DFT results

With BLYP, we obtain for In2S3 (R-3c) a computed widest band gap in the vicinity of the Fermi level of 0.302 eV and a computed gap between the highest occupied and lowest unoccupied levels of 0.302 eV. In the lab, In2S3 (β, I41/amd) shows a band gap of 2.1 eV (indirect). Calculations on Ag2MgSnS4 (I-4) with DFT-r2SCAN yield an orientation-averaged linear expansion coefficient α(300 K) of 5.7 ×10⁻⁶ K⁻¹, a mean αL (300–1000 K) of 6.5 ×10⁻⁶ K⁻¹, a direction-averaged linear thermal expansivity at 300 K from a full quasi-harmonic calculation of 5.9 ×10⁻⁶ K⁻¹, a mean Gruneisen coefficient γ(300 K) of 0.60, a thermal pressure slope αV·KT at 300 K of 0.95 MPa/K and a ZPE-induced relative change in equilibrium volume of 0.51 % of volume. Calculations on the Mg-Ti-Pt-Zn compound MgTiPtZn (F-43m) with DFT-HSE06 yield a minimum optical phonon frequency ω_min at the Γ point (imaginary modes negative) of 99.15 cm-1. With phonons alone in r2SCAN, at 300 K, we obtain for titanium nitride (Ti6N) (P-31m) a conduction-electron mean free path at 300 K calculated with r2SCAN plus any correction for spin-orbit interaction of 2.9 nm and a r2SCAN electron-phonon resistivity at 300 K, SOC-corrected where applicable of 96.15 μΩ-cm. Calculations on the Y-Au-Ga compound Y4AuGa12 (Im-3m) with DFT-r2SCAN yield an elastic modulus c11 of 144 GPa, an elastic modulus c12 of 53.8 GPa and an elastic modulus c44 of 55.2 GPa. With DFT-r2SCAN, we obtain for MgPt2Ge (Cmcm) a bulk modulus K of 146 GPa. With DFT-r2SCAN, we obtain for the Ir-Cu-Zn compound Ir2CuZn8 (Immm) a D(EF) of 0.33 per eV per atom. With CAM-B3LYP, we obtain for a vanadium substitutional on W (site 2 of 2) in copper bismuth tungsten oxide (CuBiW2O8) (P1) (site fraction 1/8) (remark: doubtful: the cells may differ in a second way, such as a distortion that only some of them made, so their differences needn't come from the stated change) a computed widest band gap in the vicinity of the Fermi level of 1.575 eV and a computed gap between the highest occupied and lowest unoccupied levels of 0.000 eV. Experimentally, undoped CuBiW2O8 (P1) has a band gap of 1.8 eV (powder, UV-visible absorption). With r2SCAN+rVV10 fit to orders, we obtain for wolframite-type MnWO4 (transition: Néel) a θCW (fit to energies of magnetic configurations) of -135 K. Measurements on MnWO4 (P2/c) find a Curie-Weiss temperature of -72 K (magnetic susceptibility). Calculations on MgZn4Te3Se2 (P1) with DFT-PBEsol yield a cell volume per atom of 26.5 Å³/atom. Calculations on Au(001) on HfN(001) (rock salt structure) with r2SCAN+rVV10 yield an interfacial work of separation of 2.84 J m-2, an interfacial work of adhesion (bounded above by 2γ of the metal) of 2.79 J m-2 and an equilibrium interfacial distance d0 of 2.31 Å. Calculations on the Ru-Pd-Co compound RuPdCo (P3m1) with PBEsol+SOC yield a total magnetic moment per atom of 0.64 μ_B/atom. Calculations on silver chromium vanadium sulfide (Ag2CrV2S6) (C2/m) with DFT-r2SCAN yield an elastic modulus c44 of 2.4 GPa, an elastic modulus c55 of 2.3 GPa, an elastic modulus c66 of 38.8 GPa, an elastic modulus c15 of -0.1 GPa, an elastic modulus c25 of 2.2 GPa and an elastic modulus c35 of 0.6 GPa. With r2SCAN+rVV10, we obtain for iron zirconium chloride (FeZr6Cl15) (Im-3m) a Vzz at the Fe nucleus of 12.9 ×10²¹ V/m², a Fe quadrupolar asymmetry parameter ηQ of 0.00, a Vzz at the Zr nucleus of -5.83 ×10²¹ V/m², a Zr quadrupolar asymmetry parameter ηQ of 0.09, a magnitude of the Zr quadrupole coupling constant of 24.8 MHz and a highest Zr NQR frequency of 7.43 MHz. Calculations on copper niobium oxide (CuNbO3) (R-3c) with r2SCAN + spin-orbit coupling yield a r²SCAN bandgap including SOC of 0.41 eV. Measurements on CuNbO3 (monoclinic, C2/m) find a band gap of 2.0 eV. With r2SCAN + spin-orbit coupling, we obtain for CaBi2PdO6 (R3) (remark: The undoped crystal's own electrons and holes change the coefficient by 10 μV/K or more up to 10¹⁸ per cm³ at 900 K, and the second set's often at heavier doping and lower temperature too. Those values hang on the gap, and on giving electrons and holes the same relaxation time. r2SCAN usually makes a gap too narrow. HSE06 gives these bands a gap of 2.23 eV) an electrical conductivity per relaxation time σ/τ of the undoped material at 600 K of 3e-05 ×10¹⁸ per Ω m s and an electrical conductivity per relaxation time σ/τ of the undoped material at 900 K of 0.0036 ×10¹⁸ per Ω m s. With DFT-r2SCAN, we obtain for TiMnIrCu (P42/mmc) (remark: doubtful) a D_calc of 10.83 g/cc, a nearest-neighbor distance averaged over all atoms of 2.661 Å, a lattice parameter a of 3.892 Å, a cell parameter along the c axis of 7.260 Å and a ⟨d⟩ from the Cu site to its 8 NNs of 2.661 Å. With DFT-r2SCAN, we obtain for LiBa2YH4O2 (I4/mmm) a cell volume per atom of 14.9 Å³/atom. With DFT-r2SCAN, we obtain for the Si_Hf–V_O pair in monoclinic HfO2 a metastable (+2/+1) CTL above the VBM of 3.46 eV, a metastable (+1/0) CTL above the VBM of 3.03 eV and a metastable (−2/−3) CTL above the VBM of 4.50 eV. With DD-r2SCANH with spin-orbit coupling, we obtain for zinc gallium tin nitride (ZnGa2SnN4) (I-4) a computed band-gap energy of 2.20 eV. With r2SCAN + spin-orbit coupling, we obtain for hole transport in Ag2ZnSiO4 (I-4) (remark: The undoped crystal's own electrons and holes change the coefficient by 10 μV/K or more up to 10¹⁸ per cm³ at 600 K and up to 10¹⁹ at 900 K, and the second set's often at heavier doping and lower temperature too. Those values, of which some even have their sign reversed, hang on the gap, and on giving electrons and holes the same relaxation time. r2SCAN usually makes a gap too narrow. HSE06 gives these bands a gap of 2.06 eV) a Seebeck coefficient S at T = 600 K and doping concentration 1e+18 cm⁻³ of 789 μV/K, a Seebeck coefficient S at T = 600 K and doping concentration 1e+19 cm⁻³ of 640 μV/K, a Seebeck coefficient S at T = 600 K and doping concentration 1e+20 cm⁻³ of 442 μV/K and a Seebeck coefficient S at T = 600 K and doping concentration 1e+21 cm⁻³ of 245 μV/K. Calculations on Ti3Ir2NiZnAl2 (Amm2) with DFT (LDA) yield a cell volume per atom of 14.0 Å³/atom. Calculations on cadmium indium telluride (CdIn2Te4) (I4/m) with MGGAC yield a computed band-gap energy of 1.42 eV. As measured, CdIn2Te4 (I-4) has a band gap of 1.26 eV. Calculations on Hf2TiInN (P4/mmm) with DFT-r2SCAN yield an ε2^inter(0.5 eV) of 57, an ε2^inter(0.75 eV) of 44, an ε2^inter(1 eV) of 32, an ε2^inter(1.25 eV) of 22, an ε2^inter(1.5 eV) of 19 and an ε2^inter(2 eV) of 16. With DFT-r2SCAN, we obtain for the nickel monoaluminide/indium arsenide (001) metal-semiconductor junction an interfacial energy of 1.19 J m-2. Calculations on Tl4O5Te (I4/m) with SevenNet-l3i5 (machine-learned potential) yield a bulk modulus K of 16 GPa. Calculations on lithium silver palladium chloride (LiAgPdCl6) (P42nm) with DFT-r2SCAN yield a DOS effective mass md* of the conduction band of 1.7 m0, an effective conduction band density of states (300 K) of 5.4e+19 cm⁻³, a spacing of the two lowest CBs of 0.00 eV, a mh of 3.1 m0, a density of states effective mass of holes of 10 m0 and an effective density of states in the valence band at 300 K of 8.3e+20 cm⁻³. Calculations on SnGeO3(110) surface (P21/c) (Sn-terminated, with 2 O beneath) with r2SCAN+rVV10 yield an outward displacement of the outermost Sn atoms relative to the slab centre of -0.54 Å. With DFT-HSE06, we obtain for aluminum gallium selenide (Al3GaSe6) (Cm) ((001)-plane biaxial strain: +3%, cell clamped out of plane) a computed band-gap energy of 3.03 eV. Calculations on yttrium sulfide (Y5S7) (C2/m) with r2SCAN+rVV10 yield a cell volume per atom of 22.7 Å³/atom. Calculations on the Nb-Mn-Ru compound Nb4Mn3Ru (Pmmm) with DFT-r2SCAN yield a L* (CIELAB colour) of 83, an a* of -1, a color parameter b* of 2 and a chroma C* of 2. Calculations on the (010) surface of scandium vanadium oxide (ScV2O6) (Cm) (ScV2O6-terminated, with ScV2O6 beneath) with r2SCAN+U yield a surface formation energy of 0.86 J m-2.